{"compound": "CsCl-type TiCu", "method": "r2SCAN", "formation energy from the elements [eV per atom]": -0.09, "experimental value": "TiCu (P4/nmm): formation enthalpy -19.2 kJ/mol (powder, high-temperature calorimetry)"}